Calculated properties

DFT-r2SCAN predicts that Sr3Ga3Ge2NbO14 (P321, trigonal) has a density of states effective mass for electrons of 1.0 mₑ, an effective conduction band density of states (300 K) of 2.5e+19 cm⁻³, an E_CB2 − E_CB1 of 0.51 eV, a hole effective mass mh* of 5.1 mₑ, an effective hole mass for density of states calculations of 9.7 mₑ and an effective density of states for holes at room temperature of 7.6e+20 cm⁻³.

DFT-HSE06 predicts that an I dopant on a Te site (I(Te)) in Cs2Te2 (Pbam, orthorhombic) has a (+1/0) CTL above the VBM of 0.76 eV, a (+1/0) CTL below the CBM of 1.07 eV, a (0/−1) CTL above the VBM of 0.88 eV and a (0/−1) CTL below the CBM of 0.95 eV.

DFT-r2SCAN gives BiTiSbO6 (P-31c, trigonal) a ΔHf of -2.1 eV/atom.

revTPSS predicts that rock-salt TaC (Fm-3m, cubic) has a polycrystalline shear modulus G of 230 GPa, an isotropic Young's modulus of 564 GPa, a Poisson's ratio of a randomly oriented polycrystal of 0.225, an elastic constant C11 of 783 GPa, an elastic constant C12 of 120 GPa and an elastic constant C13 of 120 GPa. When it is measured, the shear modulus is 221 GPa, the Young's modulus is 560 GPa, the Poisson's ratio is 0.24 (face centered cubic), the C11 is 550 GPa (B1, single crystal, neutron data) and the C12 is 150 GPa (B1, single crystal, neutron data).

DFT-r2SCAN predicts that Fe7Ga3 (C2/m, monoclinic) has a shear modulus G of 50 GPa and a Young's modulus E of 135 GPa.

r2SCAN+U gives SrCo(PO4)2 (P-1, triclinic) a stiffness coefficient c45 of 6.4 GPa, a stiffness coefficient c46 of 2.1 GPa and a stiffness coefficient c56 of 2.3 GPa.

r2SCAN+rVV10 predicts that amorphous Ge23Te77 (remark: a learned potential made the glass; this method failed its lab check; its conductivities tend to be low) has a vibrational thermal conductivity at 600 K in the Allen–Feldman model of 0.125 W m⁻¹ K⁻¹.

non-SCC DFTB (tight binding) predicts that 27R-SiC (+3% [1-100] uniaxial strain) has a volume per atom of 11 Å3/atom. Measurements on unstrained SiC (27-layer polytype, R3m) find a volume of 10.34 Å³/atom (diffraction).

r2SCAN+D3(BJ) gives SiH4 (C2/c) a me* of 0.64 mₑ.

DFT-r2SCAN gives La2HgOsO8 (C2/m) a splitting of the top two valence bands of 0.18 eV.

DFT-PBEsol predicts that InSn (P4/mmm, tetragonal) (+2% [100] uniaxial strain) (remark: doubtful: the k-mesh, or the interpolation on it, may be too coarse; without LO-TO splitting) has a maximum zone-center phonon frequency (no LO-TO splitting) of 96 cm-1.

DFT-r2SCAN predicts that La2Sc2Sn2O (I4/mmm) has a Fermi-level density of states g(EF) in the presence of SOC of 0.31 per eV per atom.

DFT-HSE06 gives Nb3Se4S2 (P3m1, trigonal) a highest Nb on-site moment magnitude within atom-centered spheres of 0.59 Bohr magnetons.

AM05 gives BaPdSb (P-6m2, hexagonal) an electronic density of states near the Fermi level (within about 0.2 eV) of 0.698 states/eV per atom and an average electron speed at the Fermi level of 4.210 10⁵ m/s.

r2SCAN with spin–orbit coupling gives holes in BiGeF7 (P2_1, monoclinic) a Seebeck coefficient at room temperature and a carrier concentration of 1e+18 cm⁻³ of 553 uV/K, a Seebeck coefficient at room temperature and a carrier concentration of 1e+19 cm⁻³ of 356 uV/K, a Seebeck coefficient at room temperature and a carrier concentration of 1e+20 cm⁻³ of 170 uV/K and a Seebeck coefficient at room temperature and a carrier concentration of 1e+21 cm⁻³ of 50 uV/K.

DFT-r2SCAN gives LaRh2Sn2 (I4/mmm, tetragonal) a wavelength of the reflectance dip of 460 nm and a reflectivity at the dip wavelength of 38 %.

DFT-r2SCAN gives MgZr2Ir5B2 (P4/mbm) an orbital-resolved DOS at EF for Zr 4d (eV⁻¹ per Zr atom) of 0.41, an orbital-resolved DOS at EF for Ir 5d (eV⁻¹ per Ir atom) of 0.27 and an orbital-resolved DOS at EF for B 2p (eV⁻¹ per B atom) of 0.066.

DFT-PBEsol predicts that BaPtGa2 (R-3m, rhombohedral) has a wavenumber of the lowest-lying optical phonon at the Brillouin zone centre (negative if imaginary) of 60.09 cm-1, a phonon-limited in-plane resistivity ρab at room temperature of 44.36 micro-ohm cm, a ρc (phonon-limited, 300 K) of 176.6 micro-ohm cm, an electron-phonon mass enhancement parameter λ of 1.304 and an electron mean free path at room temperature of 2.284 nm.

DFT-r2SCAN gives Sc2Ni21B6 (Fm-3m) an average net Bader charge per Sc atom of 1.57 e, an average net Bader charge per Ni atom of -0.06 e and an average net Bader charge per B atom of -0.30 e.

r2SCAN+U predicts that Gd3FeO6 (Cmc2_1, orthorhombic) (600 K) has a lattice thermal conductivity of 2.5 W m⁻¹ K⁻¹, a lattice thermal conductivity κ_pure of isotopically pure material of 2.5 W m⁻¹ K⁻¹, a lattice thermal conductivity at a grain size of 100 nm of 2.0 W m⁻¹ K⁻¹, a phononic thermal diffusivity of 0.90 mm²/s, a constant-volume heat capacity of 2.81 MJ/(m³ K) and a heat-capacity-weighted anharmonic linewidth-to-frequency ratio in percent of 4.6.

r2SCAN+U predicts that CuSO4·H2O (P-1) has an electric field gradient (EFG) Vzz at sulfur nuclei of -2.39 ×10²¹ V/m², a (Vxx − Vyy)/Vzz at the S site of 0.59, an unsigned quadrupole coupling constant (QCC) of S of 4.01 MHz and a highest zero-field quadrupole resonance frequency of the S nuclei of 2.12 MHz.

r2SCAN+rVV10 predicts that a neutral Sr vacancy (V(Sr)) in Sr5Bi2O2 (P4/mmm, tetragonal) (4i site at (0, 0.5, 0.28), Sr-rich conditions) has an energy of formation with atoms fixed at their unrelaxed positions of 5.03 eV and a total magnetic moment change ΔM of 0.0 Bohr magnetons.

DFT-r2SCAN gives CuAgAuZn (I-4m2, tetragonal) a Fermi-level density of states g(EF) in the presence of SOC of 0.27 per eV per atom.

r2SCAN+rVV10 gives CdSb2 (P43212) a me* of 0.13 mₑ.